{"formula": "Na₂CsNbO₄", "sg": "I4̄2m", "case": "biaxially strained by -1% in the (001) plane", "xc": "DFT-HSE06", "cell volume per atom [Å³/atom]": 18.0}
{"formula": "Pb₄Cu(SO₄)₂(OH)₆", "sg": "P1̄", "xc": "DFT-r2SCAN", "cell volume per atom [Å³/atom]": 12.2, "experiment": "volume 12.11 Å³/atom (diffraction)"}
{"formula": "Na₂N₂F", "sg": "C2/m", "xc": "DFT-PBEsol", "cell volume per atom [Å³/atom]": 12.7}
{"formula": "Ti₂Rh₂ZnCu", "sg": "C2/m", "xc": "DFT-r2SCAN", "cell volume per atom [Å³/atom]": 14.6}
{"formula": "CaPd2Bi2", "sg": "P21/m", "xc": "DFT-r2SCAN", "cell volume per atom [Å³/atom]": 24.8}
{"formula": "BaLa₂Fe", "sg": "R3m", "xc": "DFT-r2SCAN", "cell volume per atom [Å³/atom]": 36.2}
{"formula": "SrTiNiAs2", "sg": "C2", "xc": "DFT-PBEsol", "cell volume per atom [Å³/atom]": 19.6}
{"formula": "ZnInAl3As4Se", "sg": "R3m", "xc": "DFT-HSE06", "cell volume per atom [Å³/atom]": 24.1}
{"formula": "PdAgGa2", "sg": "P4/mmm", "xc": "DFT-r2SCAN", "cell volume per atom [Å³/atom]": 15.7}
{"formula": "WTiSi₂C₄", "sg": "P3m1", "xc": "DFT-PBEsol", "cell volume per atom [Å³/atom]": 11.6}
{"formula": "K2SnAsH", "sg": "P21/m", "xc": "r²SCAN+rVV10", "cell volume per atom [Å³/atom]": 28.1}
{"formula": "ordered Na₀.₅Li₀.₅SrBr₃", "sg": "R3", "xc": "r²SCAN+rVV10", "cell volume per atom [Å³/atom]": 31.0}
{"formula": "ordered GeSe₀.₅Te₀.₅", "sg": "P4/mmm", "xc": "DFT-PBEsol", "cell volume per atom [Å³/atom]": 23.7}
{"formula": "ordered ZnTe₀.₂₅S₀.₇₅", "sg": "I4̄2m", "xc": "DFT-r2SCAN", "cell volume per atom [Å³/atom]": 21.6}
{"formula": "La₂Zr₂O₅Se₂", "sg": "I4/mmm", "xc": "DFT-r2SCAN", "cell volume per atom [Å³/atom]": 18.8}
{"formula": "LaLu₂TaO₇", "sg": "Cmcm", "case": "biaxially strained by +0.75% in the (001) plane", "xc": "SevenNet-0+D3(BJ) (machine-learned potential)", "cell volume per atom [Å³/atom]": 13.4}
{"formula": "SmZn2Ge2", "sg": "I4/mmm", "xc": "DFT-PBEsol", "cell volume per atom [Å³/atom]": 18.7}
{"formula": "WCoP", "sg": "P-62m", "xc": "DFT-r2SCAN", "cell volume per atom [Å³/atom]": 12.0}
{"formula": "C6At6", "sg": "P21/c", "xc": "r²SCAN+rVV10", "cell volume per atom [Å³/atom]": 26.4}
{"formula": "MnCo₂Al₃", "sg": "Cmmm", "xc": "DFT-PBEsol", "remark": "not the ground state", "cell volume per atom [Å³/atom]": 11.5}
{"formula": "Fe₃TaSe₅", "sg": "P1̄", "xc": "r²SCAN+rVV10", "cell volume per atom [Å³/atom]": 21.4}
{"formula": "Zr₂PtZn₁₆", "sg": "R3m", "xc": "DFT-r2SCAN", "cell volume per atom [Å³/atom]": 14.7}
{"formula": "lead diselenide", "sg": "Pa3̄", "case": "biaxially strained by -1.2% in the (111) plane", "xc": "SevenNet-0 (machine-learned potential)", "cell volume per atom [Å³/atom]": 32.2}
{"formula": "Hf₂GaC", "sg": "P6₃/mmc", "xc": "DFT (LDA)", "cell volume per atom [Å³/atom]": 15.5}
{"formula": "Cs₄RuO₅", "sg": "C2", "xc": "DFT-r2SCAN", "cell volume per atom [Å³/atom]": 23.5}
{"formula": "SrMnF₄", "sg": "Cmcm", "xc": "r²SCAN+U", "cell volume per atom [Å³/atom]": 15.6}
{"formula": "TiAg₆Al₅", "sg": "Cmmm", "xc": "optPBE-vdW", "cell volume per atom [Å³/atom]": 17.1}
{"formula": "C9H7I2Mo", "sg": "P-1", "xc": "r²SCAN+rVV10", "cell volume per atom [Å³/atom]": 13.1, "experiment": "volume 13.57 Å³/atom (291 K, diffraction)"}
{"formula": "TbPaMoO₆", "sg": "P4₂nm", "xc": "DFT-r2SCAN", "cell volume per atom [Å³/atom]": 14.0}
{"formula": "Au₄InSn₂Sb", "sg": "Pmm2", "xc": "DFT-HSE06", "cell volume per atom [Å³/atom]": 21.9}
{"formula": "Y3CoZn2Al3", "sg": "P-62m", "xc": "SevenNet-l3i5 (machine-learned potential)", "cell volume per atom [Å³/atom]": 19.8}
{"formula": "Mg₂Ga₇", "sg": "P3̄1m", "xc": "DFT-r2SCAN", "cell volume per atom [Å³/atom]": 18.8}